{"formula": "RbNa2AuO2 (Pnnm, Z = 2, diffraction)", "source": "lab-measured", "cell volume V [Å³]": 227}